Calculated properties

formula  symmetry  case  functional  remark  result  observed
ScAl3C3  P63/mmc  -  HSE06  -  cell volume per atom 11.5 A^3/atom  volume 11.68 Å³/atom (diffraction)
Y2Fe6Ge3  P-62m  -  r²SCAN  -  net magnetic moment μ 0.00 Bohr magnetons per atom  -
monoclinic strontium manganese tin oxide (Sr₂MnSn₂O₈)  C2/m, no. 12  -  r2SCAN+U  -  bulk modulus B 116 GPa  -
hexagonal Ba-Pt-Cu compound BaPt₃Cu₂  P6/mmm, no. 191  neutral Cu-site vacancy, supercell of 36 atoms  vdW-DF2  -  electronic DOS in a window of about ±0.4 eV centered on the Fermi energy 0.528 states/eV per atom  -
monoclinic lithium strontium scandium telluride (LiSrScTe₃)  P2₁/m, no. 11  -  r2SCAN+rVV10  -  d_NN(Li–Te) 2.69 Å; d_NN(Sc–Te) 2.92 Å; d_NN(Sr–Te) 3.32 Å  -
rhombohedral CuFe₅P₆O₂₄  R3, no. 146  -  r2SCAN+U  -  effective valence band density of states (300 K) 4e+20 cm⁻³; E(VB) − E(VB−1) in the spin channel of the valence-band maximum 0.01 eV; ΔE to VB top of opposite spin 0.02 eV  -
tetragonal Na₄SbO₅  I4, no. 79  -  r2SCAN shifted to the HSE06 gap  -  refractive index extrapolated to infinite wavelength 2.39; ε_∞ 5.73; 589 nm refractive index 1.35; optical anisotropy Δn in the long-wavelength limit 0.966; birefringence at 589 nm 0.467; lowest photon energy with direct absorption coefficient α_dir ≥ 1 μm⁻¹ 0.76 eV  -
rhombohedral copper scandium telluride (CuScTe₂)  R3m, no. 160  conduction-band electrons  HSE06+SOC  -  thermopower at 600 K for a doping level of 1e+18 cm⁻³ -114 μV/K; thermopower at 600 K for a doping level of 1e+19 cm⁻³ -430 μV/K; thermopower at 600 K for a doping level of 1e+20 cm⁻³ -261 μV/K; thermopower at 600 K for a doping level of 1e+21 cm⁻³ -98 μV/K  -
cubic iridium arsenide (IrAs₃)  Im3̄, no. 204  -  MS2  -  theoretical E_gap 0.43 eV  -
orthorhombic magnesium cobalt silicide (MgCoSi)  Pnma, no. 62  -  r²SCAN  -  average Bader volume per Mg atom 5.5 Å^3; average Bader volume per Co atom 16.5 Å^3; average Bader volume per Si atom 19.1 Å^3  -
laitakarite (Bi₄Se₃)  -  under biaxial strain of -2% in the (101̄0) plane  HSE06+D3(BJ)  -  ΔE vs. the undeformed cell 5.748 meV atom⁻¹; average in-plane stress (tensile positive) -1.663 GPa  -
tetragonal dysprosium indium germanide (Dy₂InGe₂)  P4/mbm, no. 127  -  r²SCAN  -  reflectance at 450 nm 53 %; reflectance at 550 nm 50 %; reflectance at 633 nm 59 %; reflectance at 650 nm 59 %  -
monoclinic Zn₂Mg₂S₃Se  Pm, no. 6  ε = +1.6% along [010], all other strain components zero  PET-MAD-S 1.6 (machine-learned potential)  -  ΔE vs. the undeformed cell 1.678 meV atom⁻¹; uniaxial tensile stress (negative in compression) 1.523 GPa  -
Al(TeO3)F  P21/c  at 600 K  r²SCAN  -  median mean free path (MFP) of heat-conducting phonons 22 nm; median v_g (heat carriers) 2.9 km s⁻¹; κ-weighted median phonon relaxation time 7.0 ps  -
rhombohedral copper magnesium rhodium sulfide (Cu₂MgRh₄S₈)  R3̄m, no. 166  -  HSE06+SOC  -  undoped conductivity σ divided by scattering time τ at 600 K 0.0019 ×10¹⁸ per Ω m s; undoped conductivity σ divided by scattering time τ at 900 K 0.070 ×10¹⁸ per Ω m s  -
cubic AlBa₂AsO₆  Fm3̄m, no. 225  -  HSE06  without LO-TO splitting  highest optical phonon frequency at Γ 700 cm^-1  -